At the r2SCAN level, orthorhombic BaCa$_{2}$PtO$_{5}$ (space group #71) shows a gap slope with pressure of 16.9 meV/GPa, a calculated gap slope with log volume of -2.18 eV, a calculated least direct gap slope with log volume of -3.79 eV and a hydrostatic bulk modulus of 129 GPa.
At the r²SCAN+rVV10 level, C18H30Ag6N4O18S2 (space group P-1) shows a gap slope with pressure of -174 meV/GPa, a calculated gap slope with log volume of 3.92 eV, a calculated least direct gap slope with log volume of 3.55 eV and a hydrostatic bulk modulus of 22.5 GPa.
According to r²SCAN+U, monoclinic MgFeCr$_{4}$O$_{8}$ (space group #8) has a gap slope with pressure of -1.3 meV/GPa, a calculated gap slope with log volume of 0.24 eV, a calculated least direct gap slope with log volume of 0.22 eV, a log moment slope with log volume of 0.20 and a hydrostatic bulk modulus of 190 GPa.
According to r²SCAN+rVV10, triclinic C$_{22}$H$_{24}$O$_{6}$S$_{2}$ (space group #2) has a gap slope with pressure of -83.7 meV/GPa, a calculated gap slope with log volume of 1.15 eV, a calculated least direct gap slope with log volume of 1.15 eV and a hydrostatic bulk modulus of 13.8 GPa.
According to r2SCAN, CaHfO3 (space group Cmcm) has a gap slope with pressure of 7.6 meV/GPa, a calculated gap slope with log volume of -1.30 eV, a calculated least direct gap slope with log volume of -1.30 eV and a hydrostatic bulk modulus of 171 GPa.
According to r2SCAN, orthorhombic RbSb(SO$_{4}$)F$_{2}$ (space group #33) has a gap slope with pressure of -17.1 meV/GPa, a calculated gap slope with log volume of 0.41 eV and a hydrostatic bulk modulus of 23.8 GPa.
According to r²SCAN+rVV10, Th2BaS5 (space group No. 14) has a gap slope with pressure of -27.7 meV/GPa, a calculated gap slope with log volume of 1.95 eV, a calculated least direct gap slope with log volume of 1.95 eV and a hydrostatic bulk modulus of 70.2 GPa.
At the r²SCAN+rVV10 level, triclinic C$_{24}$H$_{22}$Na$_{2}$O$_{12}$P$_{4}$ (space group #2) shows a gap slope with pressure of -48.1 meV/GPa, a calculated gap slope with log volume of 1.12 eV, a calculated least direct gap slope with log volume of 0.88 eV and a hydrostatic bulk modulus of 23.4 GPa.
According to r2SCAN, SrMgP2O7 (space group P21/c) has a gap slope with pressure of 65.0 meV/GPa, a calculated gap slope with log volume of -4.32 eV, a calculated least direct gap slope with log volume of -4.32 eV and a hydrostatic bulk modulus of 66.6 GPa.
Measurements on VSe2 (1T trigonal, P-3m1) find a bulk modulus of 46.5 GPa (300 K, high-pressure powder x-ray diffraction). According to r²SCAN+rVV10, rhombohedral VSe$_{2}$ (space group #160) has a gap slope with pressure of -48.5 meV/GPa, a calculated gap slope with log volume of 1.62 eV, a calculated least direct gap slope with log volume of -0.58 eV, a log moment slope with log volume of 0.42 and a hydrostatic bulk modulus of 33.3 GPa.
According to r²SCAN+U, triclinic CaCr$_{2}$(P$_{2}$O$_{7}$)$_{2}$ (space group #1) has a gap slope with pressure of 42.1 meV/GPa, a calculated gap slope with log volume of -3.61 eV, a calculated least direct gap slope with log volume of -3.59 eV, a log moment slope with log volume of 0.06 and a hydrostatic bulk modulus of 85.8 GPa.
According to r2SCAN, Ca4BiAsO (space group I4mm) has a gap slope with pressure of -26.4 meV/GPa, a calculated gap slope with log volume of 1.34 eV, a calculated least direct gap slope with log volume of 0.94 eV and a hydrostatic bulk modulus of 50.9 GPa.